PbZr3Si4O16 [I-42d] by HSE06 => calculated electronic band gap 3.84 eV
BaTiO3 [Pm, monoclinic] by GW (G0W0 from PBE) => calculated electronic band gap 3.58 eV [experimental value: BaTiO3 (tetragonal, P4mm): band gap 3.2 eV (approximate)]
Ba4Pd3Si2P3 [R3, rhombohedral] by r2SCAN => calculated electronic band gap 0.00 eV
CaMgGeO4 olivine by HSE06 => calculated electronic band gap 5.58 eV
zinc-blende ZnS by GW (G0W0 from PBEsol) => calculated electronic band gap 3.36 eV [experimental value: band gap 3.6 eV (sphalerite)]
SrMg2P2 [P-3m1], on the lattice of SrMg2As2 by SCAN => calculated electronic band gap 1.89 eV
zinc-blende BP [F-43m, cubic], -2.4% (001) biaxial strain by r2SCAN => calculated electronic band gap 1.06 eV [experimental value: unstrained BP (F-43m): band gap 2.2 eV (powder, optical spectroscopy)]
AlGeP [Imm2, orthorhombic] by HSE06 => calculated electronic band gap 1.63 eV
TlSr2TaO6 [I4/m, tetragonal] by r2SCANh => calculated electronic band gap 3.73 eV
SrBi2Al2O7 [I4/mmm, tetragonal] by HSE06 => calculated electronic band gap 3.60 eV
BaAu2TiS4 [I222] by HSE06 => calculated electronic band gap 1.46 eV
Heusler ScPd2Al [Fm-3m] by MS2 => calculated electronic band gap 0.00 eV
ScSbO4 [I41md, tetragonal] by PBE => calculated electronic band gap 1.14 eV
ordered AlAs0.75P0.25 [P-43m, cubic] by GW (G0W0 from PBE) => calculated electronic band gap 1.89 eV
YNbInC [P63mc, hexagonal] by r2SCAN => calculated electronic band gap 0.00 eV
GeSi11 [Pmm2, orthorhombic], +1% axial strain in the [010] direction by PBEsol => calculated electronic band gap 0.35 eV